Compound & Symmetry & System & expt. & Functional & Remark & Result \\
\hline
Cs3Bi(AsO4)2 & P-3m1 & - & - & r2SCAN meta-GGA & - & field gradient Vzz (Bi) 12.9 ×10²¹ V/m²; field gradient's asymmetry (Bi) 0.00; quadrupole coupling size (Bi) 132 MHz; highest NQR line (Bi) 22.0 MHz; field gradient Vzz (As) -6.10 ×10²¹ V/m²; field gradient's asymmetry (As) 0.00 \\
F-43m ZnSe(110) on Fm-3m HfO2(110) & - & - & - & r²SCAN+rVV10 with HSE06 band edges & - & valence offset (film less substrate) 2.36 eV; conduction offset (film less substrate) -0.732 eV \\
HfV3N2 & Amm2 & - & - & r²SCAN+rVV10 & - & density of states within about 0.2 eV of the Fermi level 0.829 states/eV per atom \\
Ag3CuIn4Te8 & P-4 & (101) slab, top layer AgCu, then 2 Te and Ag, from the bulk band edges & - & HSE06 hybrid DFT & - & surface electron affinity 4.4 eV \\
K3LiZr3S8 & R-3m & - & - & r2SCAN meta-GGA & - & energy above hull 28 meV/atom; cohesive energy 4.72 eV/atom; density 2.98 g/cm³ \\
Ta2IrC2 & I4/mmm & - & - & DFT (PBEsol) & - & formation energy -0.5 eV/atom \\
Ti2MoAu & P4/mmm & (103) slab & - & r2SCAN meta-GGA & - & work function 4.2 eV \\
ordered Mg0.5Cd0.5O & R-3m & (01-12) slab, top layer O, then MgCd, from the bulk band edges & - & HSE06 hybrid DFT & - & surface ionization energy 8.4 eV \\
TiSi2–Si(100) interface, with segregated Se & - & - & - & r²SCAN with HSE06 band edges & this method failed its lab check & electron barrier 0.46 eV; hole barrier 0.66 eV \\
SrZnInAl2 & Imm2 & - & - & N12 & - & formation energy -0.2 eV/atom \\
Pd5Cu & C2/m & - & - & r²SCAN+SOC & - & spin magnetisation 0.21 T \\
MgAuZn2 & Cmcm & neutral Mg vacancy, Mg-rich & - & r2SCAN meta-GGA & - & formation energy 1.5 eV \\
ordered Ge0.5Si0.5O2 & P3121 & boron on the germanium site & - & r²SCAN, against HSE06's band edges & - & defect's acceptor level, above the valence-band top 2.78 eV; defect's deepest level, from the nearer band edge 2.78 eV \\
Sr2Hf7O16 & R-3 & - & - & r2SCAN meta-GGA & - & elastic constant (C15) 16.3 GPa \\
Mg3HfNi8 & R3m & - & - & r2SCAN meta-GGA & - & volume 13 Å³/atom \\
TiVW & P4/nmm & - & - & DFT (PBEsol) & - & resistivity times mean free path, ρλ (in the basal plane) 4.711 10⁻¹⁶ Ω m²; resistivity times mean free path, ρλ (along c) 11.79 10⁻¹⁶ Ω m²; Poisson's ratio (Hill average) 0.391; longitudinal speed of sound in a polycrystal 4.763 km/s; transverse speed of sound in a polycrystal 2.017 km/s; elastic Debye temperature 275.7 K \\
AlB2 (aluminium diboride) & P6/mmm & dilute oxygen on the boron site & - & r2SCAN meta-GGA & with a chemical potential of -0.09 eV for the replaced atom & heat of solution from its element 0.31 eV \\
Fe2IrSi & P4mm & - & - & r2SCAN meta-GGA & - & interband ε2 (3 eV) 17; interband ε2 (5 eV) 9.2 \\
Eu3FeO6 & Cmc21 & - & - & HSE06 hybrid DFT & - & calculated band gap 3.2 eV \\
Mg2Cd2CoCu3 & P4/mmm & 2 + 2 superlattice & - & HSE06 hybrid DFT & - & calculated band gap 0.0 eV \\
CrAs2 & Cmc21 & (010) surface, 5.7 Å film & - & rSCAN & - & largest spin moment on one atom 3.278 μB \\
AgInTeSe & I-42d & configurationally random alloy & - & r²SCAN+rVV10 & - & mixing energy 8.5 meV/atom; interaction parameter 0.068 eV per shared site; density 5.87 g/cm³; volume above Vegard's law -0.2 % \\
C16H17BrO4 & P21 & - & - & r²SCAN+rVV10 & - & mean Bader basin volume (C) 9.4 Å³; mean Bader basin volume (H) 6.8 Å³; mean Bader basin volume (O) 16.1 Å³; mean Bader basin volume (Br) 33.7 Å³ \\
K2Au2ThTe4 & C2/m & - & - & r²SCAN+rVV10 & - & electron density of states mass 0.49 m_e; effective density of conduction states at 300 K 8.5e+18 per cm³; distance to the next conduction band 0.56 eV; hole mass 0.44 m_e; hole density of states mass 1.1 m_e; effective density of valence states at 300 K 2.9e+19 per cm³ \\
Sc4Ir2Zn & R-3m & - & - & optB88-vdW & doubtful: it includes the strain energy of another functional's geometry & formation energy -0.8 eV/atom \\
Ac3Cu2RhO9 & C2/m & - & - & r2SCAN meta-GGA & - & sizes of spin moments (with spin-orbit coupling, Cu) 0.62 μB; sizes of spin moments (with spin-orbit coupling, Rh) 0.59 μB \\
TiNi5Al2 & I4/mmm & - & - & r2SCAN meta-GGA & metallic, and in good metals electrons carry most of the heat & bulk over shear modulus 2.25; longitudinal sound speed 6.57 km/s; transverse sound speed 3.47 km/s; mean sound speed 3.88 km/s; Debye temperature 510 K; minimum lattice thermal conductivity 1.5 W/(m K) \\
Ba2CuAu3Sn4 & P-4m2 & - & - & r2SCAN meta-GGA & - & colour CIELAB (L*) 75; colour CIELAB (a*) 0.00; colour CIELAB (b*) 1; colour CIELAB (C*) 1 \\
SrAu4Zn & P-6m2 & (11-22) slab & - & r2SCAN meta-GGA & - & work function 3.9 eV \\
CuAlCr4S8 & F-43m & - & ordered moment = 2.2 μB (for Cr, 2 K, powder neutron diffraction) & r2SCAN meta-GGA & - & largest spin moment within a sphere 2.74 μB; best other order less best altermagnet -24 meV per magnetic atom \\
RbH(110) on Bi2Te2Se(0001) & - & - & - & r²SCAN+rVV10 & - & work of separation 0.201 J/m²; shortest distance across 3.41 Å; interface dipole -0.949 eV \\
Ba2ZnTeO6 & R-3m & - & - & HSE06 hybrid DFT & - & calculated least direct gap 4.06 eV; density 6.64 g/cm³; energy above competing phases -25 meV/atom \\